| Formula | Symmetry | Case | measured | Theory | Remark | Result |
|---|---|---|---|---|---|---|
| Na2TiO3 | C2/c | (001) surface, 10.0 Å film | - | LDA | - | surface IP 5.36 eV |
| Sn2NiZnY | I-4m2 | - | - | PBEsol | - | average volume per atom 20.0 A^3/atom |
| Au3Cu on Si (111) | - | - | - | r2SCAN with HSE06 band edges | this method failed its lab check | electron Schottky barrier 0.71 eV; hole Schottky barrier 0.41 eV |
| BiY3O3 | C2/m | - | - | r2SCAN with spin–orbit coupling | The undoped crystal's own electrons and holes change the coefficient by 10 μV/K or more up to 10¹⁹ per cm³ at 600 K and up to 10¹⁹ at 900 K, and the second set's often at heavier doping and lower temperature too. Those values hang on the gap, and on giving electrons and holes the same relaxation time. r2SCAN usually makes a gap too narrow. HSE06 gives these bands a gap of 0.70 eV | thermoelectric power of the undoped crystal at 300 K 626 μV K⁻¹; thermoelectric power of the undoped crystal at 600 K 374 μV K⁻¹; thermoelectric power of the undoped crystal at 900 K 283 μV K⁻¹ |
| K2La2SnS6 | C2/m | - | - | r2SCAN+rVV10 | - | Bader volume averaged over K sites 22.3 Å3; Bader volume averaged over La sites 21.4 Å3; Bader volume averaged over Sn sites 15.2 Å3; Bader volume averaged over S sites 34.9 Å3 |
| DyAuPb | F-43m | holes | - | r2SCAN with spin–orbit coupling | The undoped crystal's own electrons and holes change the coefficient by 10 μV/K or more up to 10²⁰ per cm³ at 300 K, up to 10²⁰ at 600 K and up to 10²⁰ at 900 K, and the second set's often at heavier doping and lower temperature too. Those values, of which some even have their sign reversed, hang on the overlap, and on giving electrons and holes the same relaxation time. r2SCAN can close a real gap. In the DFT code and without spin-orbit coupling, HSE06 gives these bands no gap | maximum S²σ/τ at 300 K 2.5 ×10¹⁰ W/(m K² s); maximum S²σ/τ at 600 K 9.0 ×10¹⁰ W/(m K² s); maximum S²σ/τ at 900 K 18 ×10¹⁰ W/(m K² s) |
| La7Ba2As3Se4S2 | I4/mmm | - | - | r2SCAN | - | surface energy for the energetically favored orientation and termination 0.34 J m⁻²; work function ϕ of the energetically favoured termination of the easiest-to-form crystal face 1.10 eV |
| InAuGeS4 | I-4 | - | - | PBEsol | - | aggregate Young's modulus Y (VRH) 34.41 GPa; isotropic Poisson ratio (VRH) 0.339; vL (polycrystal) 3.188 km s⁻¹; shear sound speed (polycrystalline) 1.573 km s⁻¹; Debye temperature from elastic constants 183.8 K |
| ZnSr2SbAs | Cmc21 | Mössbauer signal from 121Sb nuclei | - | r2SCAN+rVV10 | - | δ(Sb) relative to InSb 1.24 mm/s; Mössbauer quadrupole coupling of antimony 4.35 mm/s; EFG tensor eigenvalue Vzz for Sb -9.91 ×10²¹ V/m²; ηQ(Sb) 0.71 |
| Sn5Ge4Si | I-4 | - | - | PBEsol | - | DOS within ~0.4 eV of EF 0.055 states/eV per atom; G_Hill 32.53 GPa; aggregate Young's modulus Y (VRH) 81.31 GPa; elastic modulus C11 91.62 GPa; elastic modulus C12 32.39 GPa; elastic modulus C13 38.59 GPa |
| NbS2Br2 | C2/m | sheet, 1 layer | - | rVV10 | - | cleaving energy 0.29 J m⁻² |
| Zn2PtSc2 | Cmmm | - | - | r2SCAN | - | N(EF) with SOC 0.51 per eV per atom; spin-orbit-corrected cohesive energy E_coh 3.91 eV per atom |
| CdDyCsSe3 | Cmcm | - | - | AM05 | - | enthalpy of formation -1.35 eV per atom |
| Ti2Sc2O7 | Fd-3m | - | - | r2SCAN | - | me* 1.21 m0 |
| PuSbCl6 | R-3 | - | - | r2SCAN+rVV10 | - | me* 6.10 m0 |
| Mg2SeS | P3m1 | - | - | r2SCAN | - | heat capacity per unit mass at 300 K 0.565 J/(g K) |
| MnNb2Ta | P4/mmm | - | - | r2SCAN | - | Nb–Mn nearest-neighbor distance 2.76 Å; Ta–Nb nearest-neighbor distance 2.83 Å |
| Rh3Li2NaTe6 | R-3 | - | - | PBEsol | - | calculated VBM–CBM gap 0.00 eV |
| chalcopyrite AlAgS2 | - | - | band gap 3.19 eV (the energy of the direct band-edge exciton, at 300 K, by thermoreflectance spectroscopy, on a single crystal) | LDA | - | calculated VBM–CBM gap 1.76 eV |
| Zr2In | P63/mmc | - | - | GAM | - | bulk modulus K 100 GPa |
| CsP3O8 | P-3 | - | - | r2SCAN | - | energy offset between the first and second valence bands 0.00 eV |
| PuAu2KBr8 | P-1 | - | - | r2SCAN+rVV10 | - | convex hull distance ΔE_hull 105 meV per atom; atomization energy per atom 2.99 eV per atom; crystallographic density Dx 5.61 g/cm3; DFT+SOC formation energy -0.978 eV per atom |
| Fe3NiSr4O12 | Im-3m | - | - | r2SCAN | - | mean-field transition temperature TMF 1030 K; asymptotic Curie temperature 1030 K; magnon bandwidth 193 meV |
| ZnPt3O6 | Cmmm | - | - | r2SCAN with spin–orbit coupling | The undoped crystal's own electrons and holes change the coefficient by 10 μV/K or more up to 10¹⁹ per cm³ at 600 K and up to 10²⁰ at 900 K, and the second set's often at heavier doping and lower temperature too. Those values hang on the gap, and on giving electrons and holes the same relaxation time. r2SCAN usually makes a gap too narrow. HSE06 gives these bands a gap of 1.12 eV | intrinsic c-axis conductivity normalised by the relaxation time τ at 300 K 0.0028 ×10¹⁸ per Ω m s; intrinsic c-axis conductivity normalised by the relaxation time τ at 600 K 0.83 ×10¹⁸ per Ω m s; intrinsic c-axis conductivity normalised by the relaxation time τ at 900 K 6.2 ×10¹⁸ per Ω m s |
| W8Sn5O22 | P63/m | vacancy on the W sublattice, 12i site at (0.06, 0.22, 0.56) | - | r2SCAN with HSE06 band edges | further charges may be stable | ZPL energy for hole capture by the -1 charge state 1.23 eV; Franck–Condon shift for hole capture at charge -1 0.47 eV; ⟨ħω⟩ (h⁺ capture, initial q = -1) 55 meV; lower bound on the electron–phonon coupling strength (Huang–Rhys S) for hole capture at defect charge -1 8.5; classical hole capture barrier (q = -1) 0.31 eV; PL band maximum ħω_max for radiative capture of a VBM hole in charge state -1 0.76 eV |
| ZrSc5N4(21-30) surface | P63/mmc | - | - | r2SCAN+rVV10 | - | surface energy 2.22 J m⁻² |
| Y3IrPt2In3 | P-62m | - | - | r2SCAN | - | enthalpy of formation -1.02 eV per atom |
| VFeTe2 | Pmna | - | - | r2SCAN+rVV10 | - | EFG tensor eigenvalue Vzz for Fe 6.12 ×10²¹ V/m²; ηQ(Fe) 0.66; EFG tensor eigenvalue Vzz for V 3.36 ×10²¹ V/m²; ηQ(V) 0.97; abs(CQ) for V 4.22 MHz; maximum vanadium nuclear quadrupole resonance (NQR) frequency 0.813 MHz |
| TiN | - | (111)-plane biaxial strain: -2% | - | LDA | - | frequency of the lowest Γ-point optical mode (negative values denote imaginary frequencies) 574.9 cm⁻¹ |
| amorphous P0.6Ga0.4O2.1 on 4H-SiC | - | - | - | r2SCAN | a learned potential made the glass | dielectric layer mass density 2.754 g/cm3; electronic contribution to the insulator's dielectric constant 2.243 |
| alpha-Bi2O2(SeO3) | Aem2 | - | - | r2SCAN+rVV10 | - | me*[001] 0.46 m0; electron m* (∥ a) 1.0 m0; electron effective mass along b 2.2 m0 |
| LaOCl (001) (P4/nmm) covered by BaCu4S3 (010) (Cmcm) | - | - | - | r2SCAN+rVV10 with HSE06 band edges | - | valence band discontinuity ΔEv (positive if higher in the film) 4.41 eV; conduction band discontinuity ΔEc (positive if higher in the film) -0.321 eV |